Computed values

r²SCAN run on tetragonal Fe5Co (No. 123) finished: shear modulus = 82.2 GPa, Young's modulus = 215 GPa, Poisson ratio = 0.31, density = 8.09 g/cm³, universal anisotropy index = 1.1
HSE run on tetragonal AgHg2AlTe4 (No. 121), at a pressure of 3 GPa (remark: without LO-TO splitting) finished: top optical phonon = 325 cm⁻¹
r2SCAN+rVV10 run on zinc-blende CdSe (F-43m) finished: bulk over shear modulus = 3.74, longitudinal sound speed = 3.62 km/s, transverse sound speed = 1.61 km/s, mean sound speed = 1.81 km/s, Debye temperature = 177 K, minimum lattice thermal conductivity = 0.41 W/(m K) [measured: CdSe (P63mc): longitudinal speed of sound 3.57 km/s (single crystal, low temperature, resonant Brillouin scattering), transverse speed of sound 1.54 km/s (300 K), mean speed of sound 1.831 km/s (polycrystal, 295 K, ultrasonic pulse-echo), Debye temperature 181 K]
PBEsol+DMFT run on HfTiSi2C4 (P3m1) finished: theoretical band gap = 1.0 eV
r²SCAN run on hexagonal Ba5O(PO4)3 (No. 176) finished: distance to the next valence band of its spin = 0.00 eV
r²SCAN run on tetragonal HfNb2Al2 (No. 127) finished: reflectance (450 nm) = 47 %, reflectance (550 nm) = 45 %, reflectance (633 nm) = 45 %, reflectance (650 nm) = 45 %
r²SCAN run on K2TlZn2F7 (I4/mmm) finished: mean electron mass = 0.64 electron masses
r2SCAN and r2SCAN+rVV10 run on MgCd3Te4 (P-43m) (remark: signs depend on the cell's orientation) finished: ions' part of the Pockels coefficient (r41) = -0.74 pm/V
r2SCAN+rVV10 shifted to the HSE06 gap run on monoclinic Rb2CeSe3 (No. 12) finished: refractive index at long wavelengths = 2.36, electronic permittivity = 5.57, refractive index at 589 nm = 3.45, birefringence at long wavelengths = 0.195, birefringence at 589 nm = 1.042, onset of direct absorption at 1 per μm = 2.04 eV
HSE run on orthorhombic Pb3Mg2Se2Te3 (No. 71) finished: theoretical smallest direct gap = 1.599 eV
r2SCAN+rVV10 run on orthorhombic Sr2SnSe3 (No. 71), recoil-free γ-ray resonance absorption by tin-119 finished: isomer shift against CaSnO3 or SnO2 (Sn) = 3.92 mm/s, quadrupole splitting (Sn) = 0.18 mm/s, field gradient Vzz (Sn) = -2.10 ×10²¹ V/m², field gradient's asymmetry (Sn) = 0.26
r2SCAN+rVV10 run on trigonal Se(10-10)/tetragonal Ba2SnO4(001) interface finished: work of separation = 0.495 J/m², shortest distance across = 1.95 Å, interface dipole = 1.98 eV
r2SCAN+U run on monoclinic Cu(VO)2(PO4)2 (No. 14) finished: quadrupole coupling size (V) = 11.9 MHz, highest NQR line (V) = 2.56 MHz, field gradient Vzz (P) = -1.46 ×10²¹ V/m², field gradient's asymmetry (P) = 0.96
r2SCAN with HSE06 band edges run on rhombohedral Zn4Se3S (No. 160), sulfur vacancy, under the most favorable growth conditions for the defect (remark: further charges may be stable) finished: formation energy with Fermi level at valence band top (charge +2) = -0.52 eV, formation energy with Fermi level at valence band top (charge +1) = 1.19 eV, formation energy with Fermi level at valence band top (charge 0) = 2.03 eV, formation energy with Fermi level at valence band top (charge -1) = 4.39 eV, formation energy with Fermi level at valence band top (charge -2) = 6.58 eV
r²SCAN run on cubic MnFeRuGe (No. 216) finished: net moment = 0.0 μB per atom
r²SCAN run on monoclinic La3Rh7As4 (No. 12) finished: mean Bader basin volume (La) = 19.3 Å³, mean Bader basin volume (Rh) = 18.1 Å³, mean Bader basin volume (As) = 17.2 Å³
r2SCAN with spin–orbit coupling run on orthorhombic SrBiO2Cl (No. 63), hole carriers finished: Seebeck coefficient at 900 K (doping 1e+18 per cm³) = 770 μV/K, Seebeck coefficient at 900 K (doping 1e+19 per cm³) = 572 μV/K, Seebeck coefficient at 900 K (doping 1e+20 per cm³) = 374 μV/K, Seebeck coefficient at 900 K (doping 1e+21 per cm³) = 174 μV/K
rev-vdW-DF2 run on B2 VRu, biaxially strained by -1.5% in the (110) plane finished: volume = 13 Å³ per atom [measured: unstrained VRu (Pm-3m): volume 13.50 Å³/atom (diffraction)]
r2SCAN with HSE06 band edges run on monoclinic Cu2Al2SeS3 (No. 5), selenium vacancy finished: emission width at 300 K (hole capture at charge -1) = 0.29 eV
HSE run on orthorhombic Ag3VO4 (silver orthovanadate) (No. 62) finished: volume = 16 Å³ per atom [measured: Ag3VO4 (C2/c): volume 14.55 Å³/atom (153 K, diffraction)]
r²SCAN run on ZrTi2Ni (Cmcm) finished: states at the Fermi level = 0.65 per eV per atom
r²SCAN run on Ba2Cu(PO4)2 (C2/m), at 300 K finished: median free path (heat carriers) = 19 nm, median speed (heat carriers) = 2.5 km/s, median lifetime (heat carriers) = 6.9 ps
r²SCAN run on Mn2Pd8S (P4/mmm) finished: permittivity at 633 nm (ε1) = -1.6, permittivity at 633 nm (ε2) = 21
r2SCAN+rVV10 run on orthorhombic Ba3Zn2In3 (No. 63) finished: density = 5.78 g/cm³, energy above competing phases = 53 meV/atom, cohesive energy = 2.70 eV/atom, states at Fermi level = 0.54 per eV per atom